{"formula": "MnCd2Te3", "sg": "P3m1", "xc": "r²SCAN+rVV10", "5p-projected electron count per Te site in the occupied bands": 5.1, "Te 5p-band center vs. VBM (occupied states) [eV]": -2.09}
{"formula": "TlS", "sg": "R-3m", "xc": "r²SCAN+rVV10", "E_f [eV per atom]": -0.33, "experimental value": "TlS (I4/mcm): formation enthalpy -52.72 kJ/mol (298 K)"}
{"formula": "BaSi2", "sg": "P6/mmm", "xc": "rev-vdW-DF2", "N(E) within ~0.2 eV of E_F [states/eV per atom]": 0.618, "Fermi velocity averaged over the Fermi surface [10⁵ m/s]": 5.318}
{"formula": "ZnCdK2P2", "sg": "Pmma", "xc": "HSE06 hybrid DFT", "calculated lowest direct bandgap [eV]": 1.34}
{"formula": "orthorhombic GaLaO3", "sg": "Pnma", "case": "Nd_La, growth conditions giving the lowest defect formation energy", "xc": "r²SCAN with HSE06 band edges", "remark": "further charges may be stable", "defect formation energy at the valence band maximum (q = 0) [eV]": 0.04}
{"formula": "SrAs", "sg": "P-62m", "xc": "r²SCAN + spin-orbit coupling", "remark": "The undoped crystal's own electrons and holes change the coefficient by 10 μV/K or more up to 10¹⁸ per cm³ at 300 K, up to 10¹⁹ at 600 K and up to 10²⁰ at 900 K, and the second set's often at heavier doping and lower temperature too. Those values, of which some even have their sign reversed, hang on the gap, and on giving electrons and holes the same relaxation time. r2SCAN usually makes a gap too narrow. HSE06 gives these bands a gap of 0.55 eV", "undoped Seebeck coefficient α at 300 K (scattering rate ∝ DOS) [μV/K]": -322, "undoped Seebeck coefficient α at 600 K (scattering rate ∝ DOS) [μV/K]": -197, "undoped Seebeck coefficient α at 900 K (scattering rate ∝ DOS) [μV/K]": -158}
{"formula": "AlF3", "sg": "Pm-3m", "case": "electrons", "xc": "r²SCAN + spin-orbit coupling", "thermopower at 900 K for a doping level of 1e+18 cm⁻³ [μV/K]": -563, "thermopower at 900 K for a doping level of 1e+19 cm⁻³ [μV/K]": -366, "thermopower at 900 K for a doping level of 1e+20 cm⁻³ [μV/K]": -180}
{"formula": "chalcopyrite GaCuS2", "sg": "I-42d", "case": "temperature: 300", "xc": "r²SCAN+rVV10", "lattice thermal conductivity along [001] at 300 K obtained by solving the BTE with r2SCAN force constants [W m-1 K-1]": 13.50, "experimental value": "thermal conductivity 9.3 W/(m K) (295 K)"}
{"formula": "Sr2AlSbO6", "sg": "Fm-3m", "case": "holes", "xc": "r²SCAN + spin-orbit coupling", "(S²σ/τ)_max at T = 300 K [×10¹⁰ W/(m K² s)]": 31, "(S²σ/τ)_max at T = 600 K [×10¹⁰ W/(m K² s)]": 64, "(S²σ/τ)_max at T = 900 K [×10¹⁰ W/(m K² s)]": 83}
{"formula": "MnHg2In4Pb2", "sg": "C2/m", "xc": "r2SCAN meta-GGA", "calculated band gap E_g [eV]": 0.00}
{"formula": "La2AuGaSe5", "sg": "Cmc21", "xc": "r²SCAN+rVV10 shifted to the HSE06 gap", "calculated absorption onset relative to the band gap [eV]": 0.37, "direct absorption onset at α = 10 μm⁻¹ [eV]": 2.48, "direct contribution to the absorption coefficient at 589 nm [per μm]": 4.9, "maximum theoretical PV efficiency for a 0.5-micrometer-thick absorber (direct absorption only) [%]": 23.9}
{"formula": "Tl4Si5O12", "sg": "C2/c", "xc": "r²SCAN shifted to the HSE06 gap", "static refractive index n(0)": 1.83, "ε_∞": 3.34, "refractive index n (λ = 589 nm)": 1.88, "birefringence in the long-wavelength limit": 0.018, "birefringence value (Δn) at λ = 589 nm": 0.023, "V-number": 23}